compound  symmetry  system  method  remark  result  observed
tetragonal Pt₅PbSi  P4/mmm  point defect Bi(Si), 1 out of 4  r2SCAN+SOC  -  near-Fermi-level density of states (DOS, window half-width ≈ 0.4 eV) 0.256 states/eV per atom  -
monoclinic CsLuP₂O₇  P2₁/c  -  HSE06  -  calculated band gap Eg 7.0 eV  -
orthorhombic TiTa₆Sn  Amm2  -  r2SCAN  -  ⟨q_Bader⟩(Ti) 1.01 e; ⟨q_Bader⟩(Ta) -0.01 e; ⟨q_Bader⟩(Sn) -0.92 e  -
tetragonal La₂RhGa₇  P4̄m2  -  r2SCAN  -  400–700 nm absorption cross section per volume of a sphere in water in the small-particle limit 13 μm²/μm³; 700–1350 nm absorption cross section per volume of a sphere in water in the small-particle limit 3.8 μm²/μm³  -
CaHfO3  R-3  electrons  HSE06 + SOC  -  Seebeck coefficient α for a doping density of 1e+18/cm³ at 900 K -675 μV/K; Seebeck coefficient α for a doping density of 1e+19/cm³ at 900 K -479 μV/K; Seebeck coefficient α for a doping density of 1e+20/cm³ at 900 K -302 μV/K; Seebeck coefficient α for a doping density of 1e+21/cm³ at 900 K -190 μV/K  -
rhombohedral La₂GeI₂  R3̄m  point defect O(I), at the chemical potential limit most favorable to the defect  r2SCAN+rVV10 with HSE06 band edges  -  defect formation energy at the valence band maximum (q = +1) 2.21 eV; defect formation energy at the valence band maximum (q = 0) 2.07 eV; defect formation energy at the valence band maximum (q = -1) 2.12 eV  -
rhombohedral Y₈AsTe₃S₃  R3̄m  -  r2SCAN+rVV10  -  As-site Vzz -1.38 ×10²¹ V/m²; EFG asymmetry parameter η at the As site 0.00; absolute value of the nuclear quadrupole coupling constant of arsenic 10.4 MHz; highest-frequency As NQR line 5.18 MHz; Te-site Vzz -6.51 ×10²¹ V/m²; EFG asymmetry parameter η at the Te site 0.51  -
CuMoF6  P-1  (010) surface, ending in F over F and F  r2SCAN+U  -  direction-averaged surface stress (tensile positive) 0.4 N/m  -
α-CuInSe₂  -  point defect F(Se), at the chemical potential limit most favorable to the defect  r2SCAN with HSE06 band edges  further charges may be stable  defect formation energy at the valence band maximum (q = +1) 0.64 eV; defect formation energy at the valence band maximum (q = 0) 1.39 eV; defect formation energy at the valence band maximum (q = -1) 2.51 eV  -
monoclinic Na₂Ga₂OSe₃  C2  uniaxial [010] strain of +1%  r2SCAN  -  total (electronic + ionic) dielectric constant 10  -
orthorhombic CuGaSTe  I2₁2₁2₁  -  LDA  -  direction-averaged hole mass mh (harmonic mean) 0.168 m0  -
L12 Pt₃Ag  Pm3̄m  (001) biaxial strain, ε = +0.8%  LDA  -  average electron speed at the Fermi level 4.399 10⁵ m/s; E_strain 1.046 meV/atom; mean in-plane normal stress in the tension-positive convention 1.339 GPa  -
antiperovskite Mn₃NiN  -  -  r2SCAN  -  imaginary part of the interband dielectric function at 0.5 eV 39; imaginary part of the interband dielectric function at 0.75 eV 30; imaginary part of the interband dielectric function at 1 eV 26; imaginary part of the interband dielectric function at 1.25 eV 26; imaginary part of the interband dielectric function at 1.5 eV 22; imaginary part of the interband dielectric function at 2 eV 19  -
orthorhombic Cu₂Au₈Sn  Cmmm  -  r2SCAN  -  imaginary part of the interband dielectric function at 0.5 eV 131; imaginary part of the interband dielectric function at 0.75 eV 76; imaginary part of the interband dielectric function at 1 eV 41; imaginary part of the interband dielectric function at 1.25 eV 23; imaginary part of the interband dielectric function at 1.5 eV 16; imaginary part of the interband dielectric function at 2 eV 12  -
monoclinic Zr₃Fe  C2/m  -  r2SCAN  -  resistivity × MFP, worst axis 41.4 ×10⁻¹⁶ Ω m²  -
hexagonal LiSrAs  P6₃/mmc  -  r2SCAN+rVV10  -  effective hole mass mh* along the direction of largest mass 0.59 m0; vertical energy spacing from the valence band edge to the next band below 0.01 eV; minimum energy spacing between the highest and second-highest valence bands near the band edge 0.00 eV; depth of the highest opposite-spin valence state below the valence band maximum 0.00 eV  -
monoclinic HgGa₄Sb₄Te  Cm  temperature: 300, mass of: Hg, mass: 69.7  Boltzmann equation in r2SCAN+rVV10, with Hg's mass set to 69.7  -  orientation-averaged phonon thermal conductivity at room temperature from the Boltzmann transport equation using r²SCAN and a modified mass for one element 5.29 W m⁻¹ K⁻¹; largest eigenvalue of κ_lat (r2SCAN, phonon BTE, T = 300 K, one element's mass altered) 6.39 W m⁻¹ K⁻¹; r2SCAN BTE phonon thermal conductivity κph in the direction of poorest heat conduction at room temperature, with one element assigned a different mass 4.68 W m⁻¹ K⁻¹; lattice thermal conductivity anisotropy κ_max/κ_min at room temperature with one element's mass changed (BTE, r2SCAN) 1.36; r2SCAN BTE isotope-pure κph at room temperature, averaged over directions, with one element assigned a different mass 5.34 W m⁻¹ K⁻¹; mean relative phonon linewidth at room temperature (BTE, r2SCAN, one element's mass changed) 1.30 %  -
monoclinic Co₂Au₂Se₅  C2/m  -  r2SCAN+rVV10  -  total magnetic moment per atom 0.0 μB/atom  -
tetragonal Mn₃Ta₂O₈  I4₁/a  -  PBE  -  lattice parameter a 11.335 Å; c-axis lattice parameter 9.860 Å  a = 11.213, c = 9.772 Å (tetragonal anion-deficient fluorite-related, single crystal, 100 K, single-crystal XRD)
orthorhombic SrMn₃(PO₄)₃  Imma  -  r2SCAN+U  -  antiferromagnetic transition temperature 36 K; mean-field ordering temperature 66 K; paramagnetic Curie–Weiss temperature 38 K; width of the magnon spectrum 15 meV; speed of the fastest magnons 0.73 km s⁻¹; slowest spin-wave velocity vsw 0.33 km s⁻¹  -
rhombohedral SrCa₂PdPt₈  R3̄m  -  r2SCAN  -  ⟨q_Bader⟩(Sr) 1.45 e; ⟨q_Bader⟩(Ca) 1.43 e; ⟨q_Bader⟩(Pd) -0.34 e; ⟨q_Bader⟩(Pt) -0.50 e  -
tetragonal MnSn₂  I4/mcm  -  r2SCAN  -  electronic density of states N(EF) with SO coupling 0.37 per eV per atom  -
orthorhombic Li₇Ba₂NiN₄  Imm2  -  r2SCAN  -  volume per atom 14 Å³ per atom  -
tetragonal Ca₂Pt₃AgSn₄  P4̄m2  -  r2SCAN  -  calculated fundamental gap including spin–orbit effects 0.00 eV  -